Computed values

Crystal, Symmetry, Case, observed, Method, Remark, Result
Ag₂CuAsS₄, I4̄, calculated at 300 K, -, r2SCAN, -, lattice thermal conductivity along the a axis 0.47 W/(m K); lattice contribution to the b-axis thermal conductivity 0.47 W/(m K); lattice thermal conductivity along [001] 0.39 W/(m K)
Sr₃Au₄Bi₂, C2/m, -, -, r2SCAN+rVV10, -, mean imaginary part of the interband dielectric function from 800 to 2500 nm 15
Rb₃Ca₂US₆, C2/m, -, -, HSE06, -, calculated E_g^dir 3.02 eV
LiCd₂AlTe₄, I4̄, -, -, HSE06, -, E_form -0.7 eV atom⁻¹
CaPd₇, Fm3̄m, -, -, r2SCAN, -, shear modulus 40.9 GPa; Young's modulus E 112 GPa; Poisson's ratio ν 0.37; D_calc 10.3 g/cm3; K 146 GPa; universal elastic anisotropy index 1.3
zinc-blende gallium monoarsenide, -, As–As defect pair (As_Ga–As_Ga), -, HSE06, -, "pair binding energy (Fermi level at the valence band maximum, energy cost of separating the pair) -0.88 eV; pair binding energy (Fermi level in the middle of the gap, energy cost of separating the pair) 0.06 eV"
CaInBr3, Cmcm, -, -, r2SCAN+rVV10, -, hull distance 0.0 meV per atom; crystal binding energy relative to isolated atoms 3.54 eV atom⁻¹; D_calc 4.13 g/cm3
alpha-copper(II) niobate, -, "neutral Cu vacancy (V_Cu), Cu-rich limit", -, r2SCAN, -, formation energy E_f 3.4 eV
LiCuV₄O₁₂, C2, -, -, r2SCAN shifted to the HSE06 gap, -, long-wavelength limit of the optical refractive index n_∞ 2.24; ε_∞ 5.00; real part of the complex refractive index at 589 nm 2.53; double refraction at long wavelengths 0.153; double refraction for 589 nm light 0.242; photon energy hν at the 1 per micron onset of direct absorption 2.26 eV
La3Sn, I4/mmm, -, La3Sn (Pm-3m): volume = 33.65 Å³/atom (diffraction), PBEsol, -, V/N 30 Å³/atom
C₁₁H₈Fe₂O₈S₃, P1̄, -, -, r2SCAN+rVV10, -, hull distance 298 meV per atom; crystal binding energy relative to isolated atoms 5.00 eV atom⁻¹; D_calc 1.97 g/cm3
ZnPtIrO₆, P3̄1c, calculated at 300 K, -, r2SCAN, -, grain-interior phonon thermal conductivity parallel to a at 100 nm grain size 5.4 W/(m K); phonon thermal conductivity in the b direction inside one 100 nm grain 5.4 W/(m K); κ_L ∥ c (within one 100 nm grain) 2.6 W/(m K)
CsLiGeSe₃, C2/m, -, -, r2SCAN+rVV10, -, hull distance 122 meV per atom; crystal binding energy relative to isolated atoms 3.30 eV atom⁻¹; D_calc 3.64 g/cm3
ordered Na₀.₅Li₁.₅TiO₃, C2/m, -, -, r2SCAN, -, EFG V_zz (Na) 0.77 ×10²¹ V/m²; asymmetry parameter of the electric field gradient at Na 0.80; magnitude of the Na quadrupole coupling constant 1.94 MHz; highest Na NQR frequency 1.07 MHz; EFG V_zz (Ti) 1.50 ×10²¹ V/m²; asymmetry parameter of the electric field gradient at Ti 0.22
Na₃MoO₃F₃, R3, "biaxial ε_∥ = -1.5%, (0001) plane", -, r2SCAN, -, static k value 6
Sc₂PtSn, P4/mmm, -, -, r2SCAN, -, Im ε_inter at ħω = 3 eV 12; Im ε_inter at ħω = 5 eV 13
Ti₆FeRuRh₄, I4/mmm, -, -, SevenNet-l3i5 (machine-learned potential), doubtful: it relaxed to a cell whose proportions differ from the given one's by over 8%, bulk modulus 177 GPa
"Al (100)/MgSiAs₂ (110) junction, coincidence cell 3", -, -, -, r2SCAN+rVV10, -, shortest nearest-neighbor distance across the interface 2.48 Å; interface dipole (ID) 0.204 eV
Pb2CoPuO6, C2/m, -, -, r2SCAN+U shifted to the HSE06 gap, -, long-wavelength limit of the optical refractive index n_∞ 2.55; ε_∞ 6.49; real part of the complex refractive index at 589 nm 2.90; double refraction at long wavelengths 0.100; double refraction for 589 nm light 0.138; photon energy hν at the 1 per micron onset of direct absorption 2.04 eV
RbLiCdCl₄, P2₁/m, -, -, r2SCAN+rVV10, -, electron effective mass along b 0.48 m_e; effective electron mass at 11° to the [101] direction 0.55 m_e; effective electron mass at 5° to the [101̄] direction 0.59 m_e
LaNi2, I41/amd, -, -, r2SCAN, -, average La Bader charge 1.43 e; average Ni Bader charge -0.71 e
amorphous Si2N2O, -, "Ga on Si's site, mean over sites", -, HSE06, this method missed its lab check in oxides; a learned potential made the glass; only 3 of 6 sites gave a value, ε_vert(0→-1) − E_VBM 2.07 eV; vertical (Franck–Condon) 0 → -1 transition level below the CBM 2.64 eV
Ba₃In₄, Immm, -, -, r2SCAN, -, ρλ along the worst axis 481 ×10⁻¹⁶ Ω m²
ordered Mg₀.₂₅Cd₀.₇₅Te, I4̄2m, "ε_biax = +1.5% in the (110) plane, all other strains zero", -, r2SCAN, -, calculated band gap 1.5 eV